Computed values

## Si$_{0.55}$La$_{0.26}$Zr$_{0.19}$O$_{1.034}$N$_{0.557}$ glass
r2SCAN+rVV10 results
remark: a learned potential made the glass
isochoric specific heat capacity from harmonic phonons at 500 K: 0.578 J g⁻¹ K⁻¹
isochoric specific heat capacity from harmonic phonons at 600 K: 0.608 J g⁻¹ K⁻¹

## Mo1 Se3 Te1 Zr1 (P3m1), S$_{Se}$ center (site 3 of 3), 1/12 substitution
r2SCAN+rVV10 results
N(E) within ~0.4 eV of E$_{F}$: 0.374 states/eV per atom

## O11 P2 W2 (Pnma), at a temperature of 300 K
r²SCAN results
grain-interior phonon thermal conductivity parallel to a at 100 nm grain size: 1.3 W m-1 K-1
κ$_{L}$ ∥ b (within one 100 nm grain): 4.2 W m-1 K-1
intragranular κ$_{lat}$ along the c axis (grain size 100 nm): 1.7 W m-1 K-1

## Hf$_{2}$CS MAX phase
r²SCAN results
Fermi-level DOS including spin-orbit effects: 0.15 per eV per atom
cohesive energy E$_{c}$ including the spin-orbit interaction: 7.13 eV/atom

## trirutile Cr$_{2}$WO$_{6}$
PBEsol+U results
ε$_{∞}$: 6.90
ionic dielectric constant ε$_{ion}$: 11.0
optical refractive index: 2.63
Δn: 0.127
sub-bandgap reflectance: 0.201
electronic dipole polarizability: 14.7 Å³ per formula unit

## MgPt4Ga2Al (R-3m)
r²SCAN results
real part of the dielectric function at 633 nm: -6.5
absorptive part ε$_{2}$ of the complex permittivity for 633 nm light: 10

## Ga1 Ru3 (I4/mmm)
PBEsol+DMFT results
calculated band-gap energy: 0.00 eV

## RbCa2Ta3O10 (P4/mmm)
r²SCAN results
V/N: 14.4 Å^3/atom
observed: volume = 13.99 Å³/atom (diffraction)

## Pb1 Te4 Y5 (I4/m)
r2SCAN+rVV10 results
worst-axis resistivity scaling figure of merit ρ$_{0}$ × λ: 23.6 ×10⁻¹⁶ Ω m²

## Os2 Ru1 Ti3 (P-3m1)
phonons alone in r2SCAN, at 300 K results
electron mean free path λ at room temperature (r2SCAN): 51.3 nm

## Ga2 Ru1 (Fddd)
AMSET without the carriers' screening of phonons (r2SCAN's bands fitted to HSE06's, with spin-orbit coupling) results
POP share of the total hole scattering rate at 600 K (pure crystal): 99 %
thermoelectric power factor (PF) anisotropy ratio, best/worst axis, with hole doping optimized for the best axis (AMSET, T = 600 K): 1.4
p-type PF_max (AMSET, best axis, 600 K): 28.1 μW/(cm K²)
AMSET-predicted p-type electrical conductivity at a carrier density of 10¹⁹ cm⁻³ and T = 600 K: 296 S/cm
hole mobility at p = 10¹⁹ cm⁻³ and 600 K (AMSET): 185 cm²/Vs

## ordered Cs$_{1.5}$K$_{0.5}$CuCl$_{3}$ (P-3m1)
r2SCAN+rVV10 results
electron DOS mass m$_{de}$: 0.56 m_e
conduction band effective density of states N$_{c}$ at room temperature: 1.1e+19 cm⁻³
energy distance from the lowest conduction band to the next: 1.50 eV
m$_{h}$*: 14 m_e
density-of-states mass m$_{d}$* for holes: 23 m_e
effective density of states for holes at room temperature: 2.8e+21 cm⁻³

## Co5 Mg1 O28 P8 (P-1)
r2SCAN+U results
elastic modulus c$_{11}$: 62.8 GPa
elastic modulus c$_{12}$: 33.8 GPa
elastic modulus c$_{13}$: 32.1 GPa
elastic modulus c$_{22}$: 96.3 GPa
elastic modulus c$_{23}$: 33.2 GPa
elastic modulus c$_{33}$: 101 GPa

## ordered Cd$_{0.5}$Zn$_{0.5}$Se (Cm), Zn$_{Cd}$ center, under growth conditions most conducive to the defect, on the 2a site at (0, 0, 0)
r2SCAN+rVV10 with HSE06 band edges results
defect formation energy at mid-gap: 0.02 eV

## Rb6Te2O9 (C2/c)
r²SCAN results
ε$_{s}$: 7.5

## Ga1 Ni7 Si2 (I4/mmm)
r²SCAN results
width of the hyperbolic region: 0.00 eV
average imaginary part of the interband relative permittivity (800–2500 nm): 55